Computed values

Crystal	Symmetry	Case	Functional	Atomic volume [Å^3/atom]	expt.
Nb2Se3	P21/m	+1.2% biaxial strain in the (100) plane	DFT (PBEsol)	20	unstrained Nb2Se3 (P21/m): volume 20.02 Å³/atom (diffraction)